epsilon-FeSi (P213): calculated and measured properties

C12
- calculated, B3LYP: 77 GPa
- calculated, optB86b-vdW: 138 GPa
- calculated, LDA: 158 GPa
- calculated, revTPSS: 145 GPa
- calculated, BLYP: 116 GPa
- calculated, vdW-DF2: 108 GPa
- calculated, PBE: 137.3 GPa
- calculated, CHGNet 0.3.0 (machine-learned potential): 84.49 GPa
- calculated, HSE06: 77.4 GPa
- calculated, PET-OMat-S (machine-learned potential): 137.1 GPa
- calculated, PBE0: 81.1 GPa
- calculated, HSEsol: 90.5 GPa
- calculated, r2SCAN: 114 GPa
- calculated, PBEsol: 150.4 GPa
- experiment: 112.9 GPa (single crystal, 292.8 K, ultrasonic pulse-echo)
- experiment: 113 GPa (single crystal, 300 K)
- experiment: 105.8 GPa (single crystal, 6.5 K, ultrasonic pulse-echo)

C11
- calculated, BLYP: 287 GPa
- calculated, r2SCAN+D3: 468 GPa
- calculated, revTPSS: 451 GPa
- calculated, PET-OMAD-S (machine-learned potential): 367.7 GPa
- calculated, PET-MAD-S 1.6 (machine-learned potential): 375.1 GPa
- calculated, HSE06: 295 GPa
- calculated, MS2: 462 GPa
- calculated, r2SCAN: 371 GPa
- calculated, PBE0: 308 GPa
- calculated, LDA: 438 GPa
- calculated, OFR2: 430 GPa
- calculated, revPBE: 372 GPa
- calculated, PBE: 382.1 GPa
- calculated, optB86b-vdW: 391 GPa
- experiment: 346.3 GPa (single crystal, 6.5 K, ultrasonic pulse-echo)

Entropy at 300 K
- calculated, PBEsol: 36.76 J/(K mol FeSi)
- calculated, PET-OMAD-S (machine-learned potential): 39.68 J/(K mol FeSi)
- calculated, r2SCAN: 35.08 J/(K mol FeSi)
- experiment: 11 cal/(mol K) (standard entropy, 298 K)
- experiment: 11 cal/(mol K) (standard entropy, ε, 298 K)
- experiment: 44.7 J/(mol K) (standard entropy, 298.15 K)

Density
- calculated, r2SCAN: 6.36 g/cm³
- calculated, r2SCAN+rVV10: 6.4 g/cm³
- calculated, r2SCANh: 6.26 g/cm³
- calculated, PBEsol: 6.518 g/cm³
- calculated, HSE06: 6.621 g/cm³
- calculated, LDA: 6.69 g/cm³
- calculated, PBE: 6.335 g/cm³
- experiment: 6.1 g/cm³ (cubic, 298 K)
- experiment: 6.17 g/cm³
- experiment: 6.21 g/cm³ (cubic)
- experiment: 6.2 g/cm³ (ε (cubic), 300 K)

Electronic dielectric constant
- calculated, r2SCAN+D3: 31.8
- experiment: 200 (cubic B20, single crystal, FTIR reflectivity)

Heat capacity at 300 K
- calculated, r2SCAN, quasi-harmonic to first order, at constant pressure, with the electrons' part, if any: 43.6 J/(K mol FeSi)
- calculated, r2SCAN: 40.92 J/(K mol FeSi)
- calculated, PET-OMAD-S (machine-learned potential): 42.4 J/(K mol FeSi)
- calculated, PBEsol: 41.48 J/(K mol FeSi)
- calculated, PBEsol, quasi-harmonic to first order, at constant pressure, with the electrons' part, if any: 43 J/(K mol FeSi)
- experiment: 49.2 J/(mol K) (heat capacity, 298 K)
- experiment: 11.4 cal/(mol K) (heat capacity, 298 K)
- experiment: 48.5 J/(mol K) (heat capacity, 298 K)